Simulation summary

When Hf3ZrN4 (space group P4/mmm) is calculated with DFT-r2SCAN, the lattice parameter a is 3.201 Å and the c is 9.075 Å.

When trigonal TiSi2C3 (space group P3m1) is calculated with PET-OMat-S (machine-learned potential) (remark: without LO-TO splitting), the highest phonon wavenumber at q = 0 (without LO–TO splitting) is 795 1/cm.

We ran DFT-r2SCAN on LiSc2Rh (space group Fm-3m) and found that its total magnetic moment per atom is 0.00 μB per atom.

Measurements on VN (Fm-3m) find a Poisson's ratio of 0.256 (film, VRH average of measured elastic constants). Measurements on VN (NaCl type, Fm-3m) at ambient pressure find a Debye temperature of 527 K (298 K, diffraction, X-ray Debye-Waller factors). When cubic vanadium nitride (VN) (space group Fm-3m) (at 9 GPa) is calculated with DFT-PBEsol, the polycrystalline Poisson's ratio ν (Hill average) is 0.284, the polycrystalline P-wave velocity is 9.885 km/s, the polycrystalline transverse sound velocity is 5.433 km/s and the Θ_D (elastic) is 892.7 K.